Computed values

formula; space group; system; theory; remark; result; experiment
SnPt3Ni; Pnma; -; DFT (r2SCAN); -; "energy above hull 41 meV/atom; cohesive energy 5.28 eV/atom; states at Fermi level 0.60 per eV per atom; unenhanced Sommerfeld coefficient 7.05 mJ/(mol K²); density 16.46 g/cm³; formation energy with spin-orbit coupling -0.258 eV/atom"; -
Ni3SiS4; C2; -; DFT (r2SCAN); -; "energy above hull 75 meV/atom; cohesive energy 4.30 eV/atom; states at Fermi level 0.21 per eV per atom; unenhanced Sommerfeld coefficient 3.92 mJ/(mol K²); density 4.14 g/cm³"; -
ordered Mg0.5Hg0.5MoN2; P-3m1; -; PBEsol+DMFT; -; electronic heat capacity coefficient γ 3.824 mJ/(mol K²); -
Co3Pt2Ni; P3m1; -; PBEsol+DMFT; -; electronic heat capacity coefficient γ 144.54 mJ/(mol K²); -
Ir2RhMg5; Pbam; -; DFT (r2SCAN); -; "energy above hull 53 meV/atom; cohesive energy 3.88 eV/atom; states at Fermi level 0.23 per eV per atom; unenhanced Sommerfeld coefficient 4.32 mJ/(mol K²); density 8.00 g/cm³; formation energy with spin-orbit coupling -0.329 eV/atom"; -
Ni2TlS2; I4/mmm; double counting: fixed, bands: r2scan, kelvin: 600; r²SCAN+DMFT at 600 K with a fixed double counting; -; "magnetic ions' share of the states at the poorer edge of the gap by DMFT, taken as 0 if there is no gap or a wide band sets it 0.00 %; electronic heat capacity coefficient by DMFT 12.75 mJ/(mol K²)"; Ni2TlS2 (I4/mmm): Sommerfeld coefficient 30.55 mJ/(mol K²) (below 6 K, from the heat capacity, on a single crystal)
B2 RuGa; Pm-3m; element: Ru; r²SCAN, harmonic, at constant volume; -; harmonic heat capacity at 298 K by r2SCAN 47.0 J/(mol K); -
Ca2NbO4; I4/mmm; on the lattice of Sr2NbO4; PBEsol+DMFT; -; electronic heat capacity coefficient γ 15.358 mJ/(mol K²); -
SnFe3Hf2; P63/mmc; -; DFT (r2SCAN); -; "energy above hull 36 meV/atom; cohesive energy 5.23 eV/atom; states at Fermi level 0.50 per eV per atom; unenhanced Sommerfeld coefficient 7.02 mJ/(mol K²); density 11.1 g/cm³; formation energy with spin-orbit coupling -0.232 eV/atom"; -
YCo2Ga2B; P4/mmm; -; DFT (r2SCAN); -; "energy above hull 19 meV/atom; cohesive energy 4.71 eV/atom; states at Fermi level 0.37 per eV per atom; unenhanced Sommerfeld coefficient 5.16 mJ/(mol K²); density 7.08 g/cm³"; -
Fe0.57Co0.21B0.17C0.05 glass; -; -; DFT (r2SCAN); a learned potential made the glass; "vibrational entropy at 300 K 3.03 k_B per atom; zero-point energy 49.5 meV/atom"; -
V2S5; P21/m; -; PBEsol+DMFT; -; electronic heat capacity coefficient γ 1.344 mJ/(mol K²); -
Rh4WMg3; P4/mmm; -; DFT (r2SCAN); -; "energy above hull 99 meV/atom; cohesive energy 4.73 eV/atom; states at Fermi level 0.54 per eV per atom; unenhanced Sommerfeld coefficient 10.08 mJ/(mol K²); density 9.48 g/cm³; formation energy with spin-orbit coupling -0.371 eV/atom"; -
Bi2SrTe4; R-3m; -; r²SCAN+rVV10; -; "vibrational entropy (50 K) 71.4 J/(mol K); vibrational entropy (100 K) 162.4 J/(mol K); vibrational entropy (200 K) 274.4 J/(mol K); vibrational entropy (298 K) 342.3 J/(mol K); vibrational entropy (600 K) 463.4 J/(mol K); vibrational entropy (1000 K) 552.3 J/(mol K)"; -
TaNb; P21/m; -; PBEsol+DMFT; -; electronic heat capacity coefficient γ 6.800 mJ/(mol K²); Nb0.5Ta0.5 (alloy, Im-3m): Sommerfeld coefficient 6.3 mJ/(mol K²)
In6TeO12; R-3; -; DFT (r2SCAN); -; "isochoric heat capacity (50 K) 63 J/(mol K); isochoric heat capacity (100 K) 158 J/(mol K); isochoric heat capacity (200 K) 294 J/(mol K); isochoric heat capacity (298 K) 367 J/(mol K); isochoric heat capacity (600 K) 441 J/(mol K); isochoric heat capacity (1000 K) 462 J/(mol K)"; -